Calculated properties

At the r2SCAN+rVV10 level, NaSnN (P6₃mc, No. 186) shows an atomic volume of 17.4 Å³/atom. Experiment gives it a volume of 17.44 Å³/atom (220 K, diffraction).
At the r2SCAN level, orthorhombic Y₂TiO₅ (Pnma, No. 62) shows an optical permittivity ε_opt of 4.12, a vibrational part of the static dielectric constant of 10.7, a RI of 2.03, a refractive index anisotropy (Δn) of 0.045, an optical reflectivity at photon energies below Eg of 0.116 and an αe of 13.1 Å³ per formula unit.
At the r2SCAN with HSE06 band edges level, Co on Zn's site in Zn2AlO2N (Cmc21) (remark: further charges may be stable) shows an ε(2+/+) − Ev of 0.12 eV, an Ec − ε(2+/+) of 3.19 eV, an ε(+/0) − Ev of 1.28 eV and a donor ionization energy (+/0) of 2.03 eV.
According to r2SCAN+rVV10, Ag₂BeSnSe₄ (I-4, No. 82) (temperature: 100, grain: 2) has a r2SCAN Boltzmann-transport lattice thermal conductivity κl along the best-conducting direction at 100 K of 2.93 W/m·K, a r2SCAN-BTE orientationally averaged lattice thermal conductivity at 100 K in the isotopically pure limit of 2.75 W/m·K, a r2SCAN BTE 4ph share of heat-carrying phonon scattering at T = 100 K of 19.0 %, a phonon mean free path at which the normalized cumulative κL reaches 0.5 (BTE with r2SCAN, T = 100 K) of 56.6 nm, an a-axis lattice thermal conductivity at 100 K (r2SCAN, phonon BTE) of 2.93 W/m·K and a lattice thermal cond. κ_latt ∥ b (T = 100 K, r2SCAN, Boltzmann eq.) of 2.93 W/m·K.
At the r2SCAN+rVV10 level, C₃₂H₂₆CuN₈O₁₀ (P-1, No. 2) shows an opposite-spin valence band edge below the VBM of 0.40 eV and an absolute difference between majority- and minority-spin CBM energies of 0.35 eV.
According to r2SCAN, a (110)-oriented surface of FeCo₃Al₂ (P4/mmm, No. 123) (FeCo₃Al₂-terminated, with FeCo₃Al₂ beneath) has a site-projected magnetic moment of the outermost Fe atoms of 3.09 Bohr magnetons and a site-projected magnetic moment of the outermost Co atoms of 1.52 Bohr magnetons.
According to r2SCAN+rVV10, non-crystalline 77GeO₂·16SiO₂·7Bi₂O₃ (remark: a learned potential made the glass; the cells have voids) has a Cahill-Watson-Pohl minimum thermal conductivity at room temperature of 0.65 W/m·K, a high-temperature limit of the Cahill-Pohl minimum thermal conductivity of 0.68 W/m·K, a P-wave velocity VP of 3.60 km s⁻¹ and a transverse acoustic velocity of 2.09 km s⁻¹.
According to HSE06, CoMn₂(PO₄)₃ (P-1, No. 2) has a calculated Eg^dir of 2.20 eV.